Formula & Space group & Case & Method & Calculated band gap [eV] & experiment \\
\hline
Ba$_2$NiO$_6$Pt & P$\bar{3}$m1 & - & HSE06 & 2.48 & - \\
BiLiO$_6$Te & R3 & - & HSE06 & 2.77 & - \\
F$_5$K & Fmm2 & - & vdW-DF3-opt2 & 1.68 & - \\
GeBiSbTe4 & - & sheet & PBE0@PBE & 1.29 & - \\
Bi$_2$Ni$_3$S$_2$ & Imma & treated as non-magnetic & r2SCAN & 0.00 & Bi2Ni3S2 (C2/m): band gap = 0 eV (a metal, no gap) \\
MgAl2Se4 & Fd-3m & - & PBE0@PBE & 3.24 & - \\
BaAg2SnS4 & I222 & - & r2SCAN & 0.83 & band gap = 1.88 eV (orthorhombic, single crystal) \\
hexagonal GaN & - & - & PBE0 & 3.93 & band gap = 3.39 eV (bulk) \\
β-Li$_3$Sb & - & - & GW (G₀W₀@PBE) & 1.35 & band gap = 1.25 eV (β) \\
LiYTe2 & P-3m1 & - & r2SCAN & 1.30 & - \\
Cl$_2$OTa & Pmmn & - & HSE06 & 1.82 & - \\
Au$_5$Hg & C2/m & - & r2SCAN & 0.00 & - \\
FLi & Fm$\bar{3}$m & - & LDA & 9.70 & band gap = 13.6 eV (direct, at zone centre) \\
RbNbO3 & P4mm & - & HSE06 & 3.06 & - \\
NaCu5V2S8 & I-4m2 & - & r2SCAN & 1.13 & - \\
HfPdSe4 & P2/m & +2% biaxial strain in the (100) plane & rev-vdW-DF2 & 0.00 & - \\